## LaPd2 (P6/mmm)
r2SCAN results
states at the Fermi level: 0.53 per eV per atom

## NaInP (C2/m), substitutional Si on the P site (SiP), sublattice concentration 1/12
r²SCAN+rVV10 results
remark: doubtful
substitution energy: 1.70 eV

## P6₃/mmc V₂AlC (0001) on a Pnma Sb₂S₃ (101) substrate
r²SCAN+rVV10 results
remark: this method failed a lab check: work of separation
work of separation: 3.23 J/m²

## Sn5Se7 (C2/m)
r²SCAN+rVV10 results
states at Fermi level with spin-orbit coupling: 0.19 per eV per atom

## TaTi₃C₄ (Pm3̄m)
r²SCAN+SOC results
density of states within about 0.2 eV of the Fermi level: 0.210 states/eV per atom

## YZn2Ge (P4/mmm), +2.4% biaxial strain in the (001) plane, other dimensions held
PET-OMAD-S (machine-learned potential) results
lowest optical phonon at the zone centre (negative if imaginary): 38.75 cm⁻¹

## KTlIn₂Cl₈ (I4̄)
r²SCAN + spin-orbit coupling results
valence spin splitting: 12 meV
conduction spin splitting: 99 meV

## SrLa₂Sn₂ (P4/mbm), (100)-oriented surface, 4.5-Å-thick slab
HISS results
work function: 2.58 eV

## Cu₂ZnSiSe₂S₂ (Fmm2), (113)-oriented surface, top layer Cu, then S, from the bulk band edges
HSE06 results
surface electron affinity: 3.79 eV

## Sc₄Mg₉N₃ (R3̄m)
r2SCAN results
bulk modulus: 63 GPa

## BaSr3S4 (Cmmm)
r2SCAN results
r2SCAN gap without the coupling: 2.74 eV

## tantalum disulphide (P6₃/mmc), spin polarisation off
r2SCAN results
volume: 20.4 Å³ per atom
experiment: TaS2 (P63/mmc): volume = 19.18 Å³/atom (diffraction)

## BaTaAsO6 (P312)
r2SCAN results
static dielectric constant: 13.7

## ZrSi₂O₆ (C2/c), Si vacancy defect (VSi), in the growth environment that most promotes this defect
r²SCAN with HSE06 band edges results
remark: further charges may be stable
formation energy with Fermi level at valence band top (charge -2): 12.41 eV
formation energy with Fermi level at valence band top (charge -3): 17.03 eV
formation energy with Fermi level at valence band top (charge -4): 21.50 eV

## CrMnPtZn (F4̄3m)
r2SCAN results
mean Bader basin volume (Cr): 11.9 Å³
mean Bader basin volume (Mn): 11.4 Å³
mean Bader basin volume (Pt): 21.6 Å³
mean Bader basin volume (Zn): 12.0 Å³

## Li₃Mn₂PuSe₆ (C2/m)
r2SCAN results
states at Fermi level with spin-orbit coupling: 0.40 per eV per atom

## C12H12AgN3O5 (P-1)
r²SCAN + spin-orbit coupling results
r2SCAN gap with the coupling: 2.21 eV

## Sn₂TeI₂ (R3̄m)
r²SCAN+rVV10 results
exfoliation energy: 13.2 meV/Å²
exfoliation energy: 46 meV/atom
layer ionisation energy: 5.42 eV
layer electron affinity: 4.12 eV

## V3WFe2 (P4/mmm)
r2SCAN results
field gradient Vzz (W): 16.0 ×10²¹ V/m²
field gradient's asymmetry (W): 0.00
field gradient Vzz (Fe): -1.69 ×10²¹ V/m²
field gradient's asymmetry (Fe): 0.00

## VNbO₅ (C2/c), chemically disordered alloy
r2SCAN results
formation energy: -2.64 eV per atom

## RbH₃Te (Pnnm)
r2SCAN results
electron density of states mass: 1.9 m_e
effective density of conduction states at 300 K: 6.8e+19 per cm³
distance to the next conduction band: 0.00 eV
hole mass: 1.2 m_e
hole density of states mass: 1.5 m_e
effective density of valence states at 300 K: 4.4e+19 per cm³

## cubic SrVO3 (Pm-3m)
revTPSS results
remark: doubtful: the k-mesh, or the interpolation on it, may be too coarse
spin polarisation near the Fermi level: 20.15 %
largest spin moment on one atom: 0.352 μB

## PdSiTe (Pca2₁)
r2SCAN results
longest distance from Te to its first shell of neighbours: 2.805 Å

## Li₂PaPuSe₄ (P2/m)
r2SCAN results
electrons per atom (filled shells, Pa 6d): 2.4
electrons per atom (filled shells, Pa 5f): 1.9
band centre from the Fermi level (filled shells, Pa 5f): -1.06 eV
electrons per atom (filled shells, Pu 6d): 2.0
electrons per atom (filled shells, Pu 5f): 5.5
band centre from the Fermi level (filled shells, Pu 5f): -0.96 eV

## TiCr₃Ge₂C₂ (P3m1)
r²SCAN + spin-orbit coupling results
spin magnetisation: 0.21 T

## SeS (C2), electrons
r²SCAN + spin-orbit coupling results
Seebeck coefficient at 900 K (doping 1e+18 per cm³): -758 μV/K
Seebeck coefficient at 900 K (doping 1e+19 per cm³): -560 μV/K
Seebeck coefficient at 900 K (doping 1e+20 per cm³): -364 μV/K
Seebeck coefficient at 900 K (doping 1e+21 per cm³): -180 μV/K

## Li₂W₅S₁₂ (P2), (012)-oriented surface
r²SCAN+rVV10 results
remark: may be polar
surface energy: 0.74 J/m²

## MgIr2Ga2 (P4/mbm)
r2SCAN results
mean Bader charge (Mg): 1.58 e
mean Bader charge (Ir): -1.38 e
mean Bader charge (Ga): 0.59 e

## K2Ce2US6 (C2/m)
r²SCAN+rVV10 results
energy above hull: 49 meV/atom
cohesive energy: 5.20 eV/atom
density: 3.99 g/cm³
formation energy with spin-orbit coupling: -2.020 eV/atom

## Ir₂MnGa (P4/mmm), in the Ir₂ZnGa lattice
PBEsol results
density of states within about 0.2 eV of the Fermi level: 0.665 states/eV per atom
mean Fermi velocity: 2.784 10⁵ m/s
spin polarisation near the Fermi level: 87.52 %
largest spin moment on one atom: 3.480 μB

## Rb₂Tb₂PuS₆ (C2/m)
r²SCAN+rVV10 results
remark: 4f levels left out
theoretical least direct gap: 0.93 eV

## SrCuCo₂F₈ (Cmmm), (010)-oriented surface, 3.6-Å-thick slab
PBEsol+DMFT results
largest lasting moment of a d shell in the paramagnet: 2.933 μB
largest instantaneous moment of a d shell: 2.944 μB